S₂Br₂ (sulfur monobromide) (Aea2) by r²SCAN+rVV10 → conduction-band effective mass 3.50 m_0
YRuRh₂C (Cmmm), Ag dopant on a Rh site, 1 of 12 replaced by DFT-PBEsol → substitution energy 1.55 eV
KAlO₃ (P4mm) by SevenNet-0 (machine-learned potential) → lowest q = 0 optical phonon frequency ν_opt (minus sign if imaginary) 103.7 cm⁻¹
Sc2HfRh3 (Cmmm) by DFT-r2SCAN → average QTAIM atomic volume of Sc 10.2 Å³, average QTAIM atomic volume of Hf 13.1 Å³, average QTAIM atomic volume of Rh 22.5 Å³
Pd₅SnAs (P4/mmm) by DFT-r2SCAN (remark: metallic, and in good metals electrons carry most of the heat) → electronic thermal conductivity from the Wiedemann–Franz law at 300 K 33 W m-1 K-1, bulk-to-shear modulus ratio 3.99, longitudinal acoustic velocity 4.49 km s⁻¹, shear sound velocity 1.95 km s⁻¹, Debye sound velocity vD 2.20 km s⁻¹, θD 258 K, amorphous limit of the lattice thermal conductivity 0.73 W m-1 K-1
Hf₂Cr₃Co (C2/m) by DFT-r2SCAN (remark: metallic, and in good metals electrons carry most of the heat) → bulk-to-shear modulus ratio 1.77, longitudinal acoustic velocity 4.44 km s⁻¹, shear sound velocity 2.52 km s⁻¹, Debye sound velocity vD 2.80 km s⁻¹, θD 337 K, amorphous limit of the lattice thermal conductivity 0.86 W m-1 K-1
F4̄3m aluminum phosphide (110)/Fm3̄m barium oxide (100) stack, coincidence cell 2 by r²SCAN+rVV10 with HSE06 band edges → valence band step from the substrate to the film 0.590 eV, conduction band step from the substrate to the film -0.372 eV
Sc₂GeSe (R3̄m) by rev-vdW-DF2 → heat of formation -1.31 eV per atom
Mg₃TeSe₂ (Cc) by r²SCAN+rVV10 → ρ_calc 3.51 g/cm3, formation energy ΔEcp relative to the most competing phases 24 meV per atom, cohesive energy (E_coh) 3.52 eV per atom
RbZn₂I₅ (C2) by SevenNet-l3i5 (machine-learned potential) → incompressibility 7 GPa
rock-salt LaN (Fm-3m) by DFT-HSE06 → volume 18.4 A^3/atom; vs observed: volume 18.62 Å³/atom (diffraction)
La₆ZnGa₅ (Immm) by DFT-r2SCAN → unscreened Drude plasma energy 2.94 eV, lowest volume plasmon energy Ep 12.41 eV, −ε′/ε″ (633 nm) 0.06, αs (opaque sample) 39 %, VLT (10 nm film) 18 %, hyperbolic window width 0.00 eV
Li₄GaOsO₆ (C2) by DFT-r2SCAN → heat of formation -1.93 eV per atom
Ta₅Ru (C2/m), (001)-plane biaxial strain: -1% by WC → electronic DOS in a window of about ±0.2 eV centered on the Fermi energy 0.706 states/eV per atom
CdZnSe2 (P-4m2), -1% biaxial strain in the (001) plane by r²SCAN0 → computed electronic band gap 2.75 eV; vs observed: unstrained CdZnSe2 (alloy, F-43m): band gap 2.1 eV (experimental value quoted from Adachi's 2009 compilation)
Cs₂RbAlAs₂ (Ibam) by r²SCAN+rVV10 → bulk-to-shear modulus ratio 1.76, longitudinal acoustic velocity 2.75 km s⁻¹, shear sound velocity 1.56 km s⁻¹, Debye sound velocity vD 1.74 km s⁻¹, θD 158 K, amorphous limit of the lattice thermal conductivity 0.30 W m-1 K-1